crystal  space group  case  method  result  expt.
monoclinic LiUO2(BO3)  P2_1/c  -  r2SCAN meta-GGA  average QTAIM atomic volume of Li 3.3 Å³; average QTAIM atomic volume of U 14.2 Å³; average QTAIM atomic volume of B 1.5 Å³; average QTAIM atomic volume of O 16.3 Å³  -
trigonal MgCd5S3Te3  P3m1  -  MACE-MPA-0 (machine-learned potential)  elastic stiffness coefficient c44 12.26 GPa; ν_VRH 0.346; isotropic aggregate VP 3.501 km/s; transverse sound velocity vt of the polycrystalline aggregate 1.700 km/s; Debye temperature ΘD from the average sound velocity 180.9 K  -
CaV2Ga4  I4/mmm  (101) surface, 4.0 Å film  PET-OMAD-S (machine-learned potential)  surface formation energy 1.44 J m⁻²  -
orthorhombic Hf2ZrN(010) surface  Cmmm  -  r2SCAN meta-GGA  E_vac − EF 3.52 eV  -
rhombohedral Rh3In2S2  R-3m  -  r2SCAN meta-GGA  worst-axis ρ0λ 20.5 ×10⁻¹⁶ Ω m²  -
MgZrAuZn  F-43m  on the lattice of MgZrAuAg  LDA (VWN)+SOC  average DOS within approximately ±0.2 eV of the Fermi level 0.424 states/eV per atom; Fermi velocity averaged over the Fermi surface 5.519 10⁵ m/s  -
MgZn2WN4  I-42m  holes  r2SCAN + SOC  900 K Seebeck coefficient when doped to 1e+18 carriers per cubic centimeter 805 uV/K; 900 K Seebeck coefficient when doped to 1e+19 carriers per cubic centimeter 607 uV/K; 900 K Seebeck coefficient when doped to 1e+20 carriers per cubic centimeter 412 uV/K; 900 K Seebeck coefficient when doped to 1e+21 carriers per cubic centimeter 231 uV/K  -
Ba2CrN3  P-1  -  r2SCAN meta-GGA  average QTAIM atomic volume of Ba 24.6 Å³; average QTAIM atomic volume of Cr 8.4 Å³; average QTAIM atomic volume of N 16.7 Å³  -
La11Mg9Pd4  Cmmm  -  r2SCAN meta-GGA  E_f -0.38 eV per atom  -
hexagonal GaN  -  -  GGA-PBE  lattice parameter a 3.222 Å; unit cell dimension c 5.246 Å  a = 3.189, c = 5.185 Å (wurtzite, 298 K)
ZrCoSn  F-43m  -  r2SCAN meta-GGA  real part of the dielectric function at 633 nm 13; imaginary part of the dielectric function at 633 nm 17  -
C18H18Br2N2O2  P-1  at 2 GPa  rVV10  volume per atom 9.0 Å³ per atom  C18H18Br2N2O2 (P-1) at ambient pressure: volume 10.70 Å³/atom (296 K, diffraction)